| formula | symmetry | case | theory | remark | result | lab value |
|---|---|---|---|---|---|---|
| spinel CdRh2O4 | - | - | r2SCAN | - | mean atomic volume 12 A^3/atom | - |
| Ni2Mo3O8 | P63mc | +1% biaxial strain in the (0001) plane | PBEsol+DMFT | doubtful: a label or description may not fit the structure that was computed | largest long-lived d-shell local moment in the paramagnetic state 1.876 μ_B; highest instantaneous on-site magnetic moment of the d electrons 1.923 μ_B | - |
| orthorhombic Mg2CdSeS2 | Cmc21, No. 36 | bismuth substitutional on selenium (Bi_Se) | r2SCAN+rVV10, against HSE06's band edges | - | donor level below the CBM 2.03 eV | - |
| monoclinic potassium tungstate (K2WO4) | C2/m, No. 12 | - | r2SCAN | - | binding energy per atom relative to free atoms 5.38 eV/atom | - |
| cubic Zn3MnTe4 | P-43m, No. 215 | - | r2SCAN+rVV10 | - | average on-site force constant of Zn 83 N/m; average on-site force constant of Mn 100 N/m; average on-site force constant of Te 119 N/m | - |
| orthorhombic TaPd2Cu | Pmmn, No. 59 | - | r2SCAN | - | Ta-site Vzz 7.60 ×10²¹ V/m²; Ta-site field-gradient asymmetry parameter 0.51; absolute value of the nuclear quadrupole coupling constant of tantalum 582 MHz; maximum tantalum nuclear quadrupole resonance (NQR) frequency 121 MHz; Pd-site Vzz 2.33 ×10²¹ V/m²; Pd-site field-gradient asymmetry parameter 0.42 | - |
| CaIn2Ga2 | I4/mmm | (100) surface, 4.6 Å film | mTASK | doubtful | mean density of states in a window of roughly ±0.2 eV centred on EF 0.419 states/eV per atom | - |
| cubic TiFeZn2 | F-43m, No. 216 | - | r2SCAN | - | mass density 7.02 g/cm^3; energy relative to competing phases 134 meV/atom; E_coh 3.16 eV/atom; density of states at the Fermi energy 0.52 per eV per atom | - |
| trigonal Na3HF2 | P-3m1, No. 164 | - | HSE06+BSE | - | binding energy of the first direct exciton 1.911 eV; lowest bright exciton energy 4.727 eV; index of refraction at 589 nm (excitons included) 1.640 | - |
| gamma-titanium aluminide | P4/mmm, No. 123 | - | HSE06+D3 | - | spin magnetic moment of Ti 0.95 μ_B | - |
| orthorhombic Ca2PdO4 | Pbam, No. 55 | calcium monovacancy (V_Ca) | r2SCAN with HSE06 band edges | - | number of unpaired electrons in the 0 charge state 0.00; number of unpaired electrons in the -1 charge state 1; number of unpaired electrons in the -2 charge state 0.00 | - |
| tetragonal Rb2NbOF5 | I4mm, No. 107 | - | r2SCAN | - | formation enthalpy -3.2 eV/atom | - |
| tetragonal Mg2Rh4GaSn | P4/mmm, No. 123 | - | PBEsol with spin–orbit coupling | - | unscreened plasma frequency 4.4 eV; root-mean-square Fermi velocity 0.71 ×10⁶ m/s; Allen–Dynes logarithmically averaged phonon energy 18 meV; root-mean-square phonon energy ħω_2 weighted by electron–phonon coupling 22 meV; electron-phonon coupling constant λ times mean square phonon energy 29 meV²; λ-weighted median phonon energy 18 meV | - |
| triclinic V2W2Mo5 | P-1, No. 2 | - | r2SCAN | - | V-site Vzz -0.51 ×10²¹ V/m²; V-site field-gradient asymmetry parameter 0.08; absolute value of the nuclear quadrupole coupling constant of vanadium 0.637 MHz; maximum vanadium nuclear quadrupole resonance (NQR) frequency 0.136 MHz; W-site Vzz -3.40 ×10²¹ V/m²; W-site field-gradient asymmetry parameter 0.73 | - |
| monoclinic BiInAl2S6 | C2/c, No. 15 | - | r2SCAN | - | Bi-site Vzz 6.59 ×10²¹ V/m²; Bi-site field-gradient asymmetry parameter 0.19; absolute value of the nuclear quadrupole coupling constant of bismuth 67.2 MHz; maximum bismuth nuclear quadrupole resonance (NQR) frequency 11.2 MHz; In-site Vzz -11.3 ×10²¹ V/m²; In-site field-gradient asymmetry parameter 0.28 | - |
| triclinic Li2CaMg4Al2N6 | P-1, No. 2 | - | r2SCAN | - | mean atomic volume 11 A^3/atom | - |
| monoclinic Sr2Ge2Si | C2/m, No. 12 | - | r2SCAN | - | DOS at the Fermi level 0.29 per eV per atom | - |
| tetragonal BaMnRuAs2 | I-4m2, No. 119 | - | r2SCAN | - | bulk resistivity times mean free path along the axis where the product is largest 35.4 ×10⁻¹⁶ Ω m²; degree of transport spin polarisation 9 % | - |
| rhombohedral Al7Se10 | R32, No. 155 | - | r2SCAN+rVV10 | - | mean Al Bader volume 6.6 Å^3; mean Se Bader volume 37.9 Å^3 | - |
| orthorhombic KAuUTe3 | Cmcm, No. 63 | - | r2SCAN+rVV10 | - | conduction-band density-of-states effective mass 2.9 m_0; CB effective density of states at 300 K 1.3e+20 cm^-3; energy separation to the next conduction band of the same spin 0.15 eV; hole mass 4.3 m_0; hole DOS effective mass 8.2 m_0; Nv at 300 K 5.9e+20 cm^-3 | - |
| Rh2O3(III)-type indium oxide | - | - | r2SCAN | - | r²SCAN bandgap excluding SOC 1.70 eV | In2O3 (cubic, Ia-3): band gap 2.8 eV |
| spinel zinc indate | - | - | SevenNet-0 (machine-learned potential) | - | formation enthalpy -1.5 eV/atom | - |
| rhombohedral Y6CoO12 | R-3, No. 148 | lattice fixed to that of Sc6CoO12 | r2SCAN | - | lowest optical-branch frequency at the BZ center (negative for an imaginary mode) 119.5 cm^-1 | - |
| AlB2-type CrB2 | P6/mmm | - | PBEsol | - | mean density of states in a window of roughly ±0.4 eV centred on EF 0.749 states/eV per atom; spin polarization around the Fermi energy 43.53 %; max. atomic spin moment ms 0.576 μ_B | ordered moment 0.5 μB (for Cr, in a cycloidal order, by neutron scattering, on a very thin sample) |